DFT results

With r2SCAN, we obtain for BiGaIr2S6 in No. 11 an energy above hull of 28 meV/atom, a cohesive energy of 4.28 eV/atom, a density of 7.04 g/cm³ and a formation energy with spin-orbit coupling of -0.545 eV/atom.
Calculations on CoPtF6 in No. 163 (T/K = 600) with r2SCAN+U yield a lattice thermal conductivity (a) of 2.8 W/(m K), a lattice thermal conductivity (b) of 2.8 W/(m K) and a lattice thermal conductivity (c) of 3.8 W/(m K).
Calculations on YPdPtAl in No. 186 with r2SCAN yield a field gradient Vzz (Y) of -5.52 ×10²¹ V/m², a field gradient's asymmetry (Y) of 0.00, a field gradient Vzz (Pd) of -2.30 ×10²¹ V/m², a field gradient's asymmetry (Pd) of 0.00, a quadrupole coupling size (Pd) of 36.8 MHz and a highest NQR line (Pd) of 11.0 MHz.
With HSE06 + SOC, we obtain for Ba4VN4 in No. 2 a undoped Seebeck coefficient with scattering by density of states (300 K) of -216 μV/K, a undoped Seebeck coefficient with scattering by density of states (600 K) of -23 μV/K and a undoped Seebeck coefficient with scattering by density of states (900 K) of 35 μV/K.
Calculations on MnNi6Zn3 in No. 11 with r2SCAN yield an electrons per atom (filled shells, Mn 3d) of 5.7, a band centre from the Fermi level (filled shells, Mn 3d) of -2.71 eV, an electrons per atom (filled shells, Ni 3d) of 9.0, a band centre from the Fermi level (filled shells, Ni 3d) of -1.88 eV, an electrons per atom (filled shells, Zn 3d) of 10 and a band centre from the Fermi level (filled shells, Zn 3d) of -7.43 eV.
With vdW-DF-cx, we obtain for ordered Mg0.5Cd0.5SnO2 in No. 65 (remark: doubtful: it includes the strain energy of another functional's geometry) a formation energy of -1.40 eV/atom.
Calculations on C14H16Cl2N2O6 in No. 2 ((100) plane strained biaxially by -1.2%) with rVV10 yield a hole mass (harmonic mean over directions) of 4.709 m_e, an energy relative to the unstrained cell of 0.257 meV/atom and a mean in-plane stress, positive in tension of -0.341 GPa.
With r2SCAN, we obtain for MgAg4Al in No. 38 a resistivity times mean free path along worst axis of 10.7 ×10⁻¹⁶ Ω m².
With HSE06, we obtain for electrons as charge carriers in HoAgTe2 in No. 113 a Seebeck coefficient at 300 K (doping 1e+18 per cm³) of -484 μV/K, a Seebeck coefficient at 300 K (doping 1e+19 per cm³) of -293 μV/K, a Seebeck coefficient at 300 K (doping 1e+20 per cm³) of -137 μV/K and a Seebeck coefficient at 300 K (doping 1e+21 per cm³) of -48 μV/K.
Calculations on TlGe3SbTe5 in No. 8 with LC-ωPBE yield a calculated widest gap near the Fermi level of 4.138 eV and a calculated gap between filled and empty levels of 4.138 eV.
With r2SCAN+rVV10 shifted to the HSE06 gap, we obtain for C34H32N2S2 in No. 2 a calculated onset above band gap of 0.01 eV, an onset of direct absorption at 10 per μm of 2.45 eV, a direct absorption at 589 nm of 0.00 per μm and an efficiency of an ideal solar cell 0.5 μm thick by direct absorption of 12.9 %.
With r2SCAN, we obtain for Ca2BiNbO6 in No. 36 a mean Bader charge (Ca) of 1.62 e, a mean Bader charge (Bi) of 1.89 e, a mean Bader charge (Nb) of 2.63 e and a mean Bader charge (O) of -1.29 e.
Calculations on the O_Bi defect in Ca4Bi2O in No. 139 with r2SCAN+rVV10 with HSE06 band edges yield a zero phonon line (hole capture at charge 0) of 1.06 eV and a relaxation energy (hole capture at charge 0) of 0.87 eV.
With r2SCAN and HSE06, we obtain for AgRuF5 in No. 15 a highest polar longitudinal frequency of 676 cm-1.
Calculations on the Vac_C defect in moissanite-6H (silicon carbide) (Wyckoff position 2b at (1/3, 2/3, 0.04)) with HSE06 (remark: further charges may be stable) yield a transition level above valence band (+2/+1) of 1.71 eV, a transition level below conduction band (+2/+1) of 1.20 eV, a transition level above valence band (+1/0) of 1.80 eV, a transition level below conduction band (+1/0) of 1.11 eV, a transition level above valence band (0/-2) of 2.83 eV and a transition level below conduction band (0/-2) of 0.09 eV.
Calculations on CoNiPt4 in No. 123 with r2SCAN yield a shear modulus of 97.6 GPa, a Young's modulus of 258 GPa, a Poisson ratio of 0.32, a density of 17.8 g/cm³, a hydrostatic bulk modulus of 241 GPa and a universal anisotropy index of 0.49.
Calculations on Sc3Zr4Tc16Zn in P3m1 with PBEsol yield a shear modulus of 44 GPa and a Young's modulus of 124 GPa.
With r2SCAN, we obtain for Ti2Ir3Ga2 in No. 166 a colour CIELAB (L*) of 74, a colour CIELAB (a*) of 2, a colour CIELAB (b*) of -2 and a colour CIELAB (C*) of 3.
With PBEsol, we obtain for wurtzite-stannite MgCu2SiSe4 a lowest optical phonon at the zone centre (negative if imaginary) of 41.06 cm⁻¹.
With r2SCAN+U, we obtain for DyNi(SO4)(OH)3 in No. 62 a largest spin moment within a sphere without 4f moments of 1.71 μB, a mean spin splitting in the top 1 eV of filled states of 0.008 eV, a mean spin splitting in the bottom 1 eV of empty states of 0.005 eV and a best other order less best altermagnet of 0.0 meV per magnetic atom.
In experiments on GeTe0.5Se0.5 (alloy, R3m), the bulk modulus is 43 GPa (synchrotron powder XRD in a diamond anvil cell). With r2SCAN, we obtain for ordered GeTe0.5Se0.5 in No. 166 a bulk modulus of 57 GPa.
With r2SCAN, we obtain for Hf4AuGaC2 in No. 187 a calculated band gap with spin-orbit coupling of 0.00 eV.
With r2SCAN, we obtain for Ca2RhGe2 in No. 127 a mean Bader charge (Ca) of 1.33 e, a mean Bader charge (Rh) of -0.89 e and a mean Bader charge (Ge) of -0.89 e.
Calculations on La4NiRh in No. 11 with r2SCAN yield a permittivity at 633 nm (ε1) of -5.0 and a permittivity at 633 nm (ε2) of 18.